Computed values

## orthorhombic NaCa2N (#63)
r²SCAN results
volume: 27.1 Å³/atom

## orthorhombic W2IrCu (#25)
PET-OMat-S (machine-learned potential) results
remark: without LO-TO splitting
highest zone-center phonon frequency: 219 cm-1

## cubic ZnCdAl4O8 (#216)
LDA results
longitudinal speed of sound in a polycrystal: 7.837 km/s
transverse speed of sound in a polycrystal: 4.040 km/s
elastic Debye temperature: 629.5 K

## tetragonal LiCoMnF6 (#102)
r2SCAN+U results
density: 3.85 g/cm³

## RhNb3S6 (P6322)
LDA results
density: 5.80 g/cm³
states at Fermi level: 0.31 per eV per atom

## monoclinic Ba2(OH)4·3H2O (#6)
HSE06 results
calculated least direct gap: 6.25 eV

## rhombohedral InGaAl2O6 (#146), Zn(Al) (site 2 of 2), 1 in 8
PBE results
largest spin moment on one atom: 0.118 μB

## TiWAlC (P63mc)
r²SCAN results
lowest optical phonon at the zone centre (negative if imaginary): 71.60 cm⁻¹
resistivity from phonons at 300 K (in the basal plane): 19.43 μΩ cm
resistivity from phonons at 300 K (along c): 90.34 μΩ cm
electron-phonon coupling constant λ: 0.423
electrons' mean free path at 300 K: 6.410 nm

## orthorhombic Rb3TaO4 (#31)
r2SCAN+rVV10 results
volume: 23.8 Å³/atom

## In3NP2 (P3m1)
PBEsol results
shear modulus (Hill average): 31.00 GPa
Young's modulus (Hill average): 82.02 GPa
elastic constant C11: 120.0 GPa
elastic constant C12: 53.90 GPa
elastic constant C13: 49.45 GPa
elastic constant C33: 150.9 GPa

## monoclinic CrF2 (#14), +1.5% uniaxial strain along [100]
PBE results
remark: doubtful
hole mass (harmonic mean over directions): 6.698 m_e

## hexagonal Os (#194), -0.8% biaxial strain in the (0001) plane
SevenNet-0 (machine-learned potential) results
energy relative to the unstrained cell: 1.663 meV/atom
mean in-plane stress, positive in tension: -2.109 GPa

## orthorhombic LiSrSb (#62)
PBE results
volume: 27.7 Å³/atom
experimental value: volume 27.29 Å³/atom (diffraction)

## orthorhombic SmAsS (#62)
PBE results
density: 6.46 g/cm³
energy above competing phases: -89 meV/atom
states at Fermi level: 0.01 per eV per atom

## orthorhombic MnO(OH) (#62)
r2SCAN+U+rVV10 results
formation energy: -1.69 eV/atom
experimental value: MnO(OH) (monoclinic, P21/c): formation enthalpy -577 kJ/mol (298 K)

## AlNbO4 (P-4m2), at 10 GPa
PBE results
lattice constant a: 3.363 Å
lattice constant c: 5.074 Å
density: 5.320 g/cm³
mean distance to the nearest neighbour: 1.895 Å
shortest distance from O to its first shell of neighbours: 1.892 Å
longest distance from O to its first shell of neighbours: 1.899 Å